Calculated properties

Within r2SCAN+rVV10 with HSE06 band edges, a N_{S} center in ordered GeSe0.875S0.125 (P-1) (growth conditions most conducive to defect formation) (remark: further charges may be stable) is found to have a defect formation enthalpy with the Fermi energy at midgap of 1.78 eV.
Within PET-MAD-S 1.6 (machine-learned potential), famatinite Cu3SbS4 (I-42m) (+1.6% uniaxial strain along [110]) is found to have a mean atomic volume of 19.5 Å³/atom. When unstrained Cu3SbS4 (I-42m) is measured, the volume is 19.55 Å³/atom (diffraction).
Tl3TaTe4 (I-43m) was studied in LDA, where its conduction-band effective mass equals 0.57 m_0.
MgY2Cd (P4mm) was studied in PBEsol, where its mean atomic volume equals 26.0 Å³/atom.
TaNb6Au (Pm-3) was studied in MACE-MPA-0 (machine-learned potential), where its lowest q = 0 optical phonon frequency ν_opt (minus sign if imaginary) equals 74.89 cm-1.
SrY3S4 (Cmmm) was studied in r2SCAN, where its shortest Y–S bond length equals 2.75 Å and its shortest Sr–S bond length equals 2.88 Å.
Within HSE12s, a (10-10)-oriented surface of Ba2LaAg6 (P6/mmm) (slab thickness = 7.2 Å) (remark: doubtful) is found to have a near-Fermi-level density of states (DOS, window half-width ≈ 0.2 eV) of 0.622 states/eV per atom.
Within r2SCAN, Sr2YPd4Ge3 (P-4m2) is found to have a zz component of the Sr electric-field-gradient tensor in its principal axis system of 2.73 ×10²¹ V/m², an EFG asymmetry (Sr) of 0.26, an abs(CQ) for Sr of 20.1 MHz, a frequency of the uppermost Sr NQR line of 3.34 MHz, a zz component of the Y electric-field-gradient tensor in its principal axis system of 8.89 ×10²¹ V/m² and an EFG asymmetry (Y) of 0.00.
N-type carriers in BaNiO2 (Cmcm) was studied in r2SCAN+U with spin–orbit coupling, where its thermopower S with 1e+18 carriers/cm³ at 900 K equals -826 uV/K, its thermopower S with 1e+19 carriers/cm³ at 900 K equals -628 uV/K, its thermopower S with 1e+20 carriers/cm³ at 900 K equals -430 uV/K and its thermopower S with 1e+21 carriers/cm³ at 900 K equals -236 uV/K.
Within r2SCAN+rVV10, La4Bi2AsN2 (C2/m) is found to have a 5d-projected local density of states at the Fermi level per eV per lanthanum atom of 0.087, a 4f-projected local density of states at the Fermi level per eV per lanthanum atom of 0.050, a 6s-projected local density of states at the Fermi level per eV per bismuth atom of 0.007, a 6p-projected local density of states at the Fermi level per eV per bismuth atom of 0.75, a 4s-projected local density of states at the Fermi level per eV per arsenic atom of 0.001 and a 4p-projected local density of states at the Fermi level per eV per arsenic atom of 0.35.
glassy Sn–Al–O (27.3 at.% Sn, 7.3 at.% Al and 65.5 at.% O) was studied in r2SCAN+rVV10 (remark: a learned potential made the glass), where its ion-clamped dielectric constant equals 4.01 and its static relative permittivity equals 13.4.
Within optB88-vdW, TaTiNb5Pd (Immm) is found to have a near-Fermi-level density of states (DOS, window half-width ≈ 0.2 eV) of 1.296 states/eV per atom.
Within r2SCAN+rVV10 with HSE06 band edges, SrN6(001) on top of MgO(100) is found to have a ΔEv (SrN6 relative to MgO) of -0.494 eV and a ΔEc (SrN6 relative to MgO) of -2.27 eV.
Within r2SCAN+rVV10 with HSE06 band edges, LaSF(001) on top of FeP2(101) is found to have a ΔEv (LaSF relative to FeP2) of -1.62 eV and a ΔEc (LaSF relative to FeP2) of -0.88 eV.
Within HSE06, the (001) surface of MnAlCrO4 (Imma) (ending in half a plane of Mn over 2 O and 2 Al, from the bulk band edges) is found to have a surface electron affinity χ of 2.11 eV.
TiMnRhSi (F-43m) was studied in HSE06, where its enthalpy of formation equals -0.62 eV per atom.
Within HSE06, MnVSe4 (P2/m) (remark: doubtful: it includes the strain energy of another functional's geometry) is found to have a ΔE_mix vs. P-3m1 MnSe2 and P-3m1 VSe2 of -10.00 meV/atom.
Within r2SCAN, CsK2TeH (P4/mmm) is found to have an average electronic part of the relative permittivity of 3.676, a zero-frequency electronic refractive index (directional average) of 1.917 and a ne − no of 0.005.
Within r2SCAN, Ti6AuBi (Pm-3) is found to have a Bi 6p electron count per atom (filled states) of 3.8 and a Bi 6p-band center vs. EF (occupied states) of -4.13 eV.
Within DD-RSH-CAM, NaCaLaBr6 (P3) (on the lattice of NaSrLaBr6) is found to have a calculated lowest direct band-gap energy E_dir of 6.324 eV.
Within r2SCAN, ordered Mg1.5Zn0.5In (Ibam) is found to have an interband ε2 at 3 eV of 9.3 and an interband ε2 at 5 eV of 1.7.
Within revPBE, hafnium indium carbide MAX phase is found to have an enthalpy of formation of -0.67 eV per atom.
Within r2SCAN+U+rVV10, the (10-12) surface of TlMn2Cl6 (P-31m) is found to have a surface energy per unit area of 0.27 J m⁻².
Within r2SCAN, RbBe2PH2 (Cmcm) is found to have an abs(CQ) for Be of 0.336 MHz, a frequency of the uppermost Be NQR line of 0.174 MHz, a zz component of the P electric-field-gradient tensor in its principal axis system of 0.43 ×10²¹ V/m², an EFG asymmetry (P) of 0.91, a zz component of the H electric-field-gradient tensor in its principal axis system of -0.67 ×10²¹ V/m² and an EFG asymmetry (H) of 0.43.